Simulation summary

r2SCAN meta-GGA run on Al finished: lattice constant a = 3.994 Å, density = 2.812 g/cm³, mean distance to the nearest neighbour = 2.824 Å, shortest distance from Al to its first shell of neighbours = 2.824 Å, longest distance from Al to its first shell of neighbours = 2.824 Å [measured: a = 4.05 Å (fcc, 298 K, X-ray diffraction), density = 2.7 g/cm³ (cubic, 293 K)]
r2SCAN meta-GGA run on Zr2TiCo2Si3 (space group Cmc21, #36) finished: lattice constant a = 3.755 Å, lattice constant b = 9.930 Å, lattice constant c = 12.68 Å, density = 6.074 g/cm³, mean distance to the nearest neighbour = 2.418 Å
DFT (PBE) run on Ba2SmInTe5 (space group Cmc21, #36) finished: lattice constant a = 4.604 Å, lattice constant b = 20.659 Å, lattice constant c = 14.281 Å [measured: a = 4.535, b = 20.151, c = 14.086 Å (153 K, diffraction, on the paper's own axes)]
DFT (PBEsol) run on Pd2Ni5 (space group R-3m, #166), Co atom occupying a Ni lattice site (site 1 of 3), 5% Co substitution finished: lattice constant a = 2.581 Å, lattice constant c = 42.97 Å, mean distance from the doped site to its 12 nearest neighbours = 2.545 Å, change in volume per atom = 0.064 %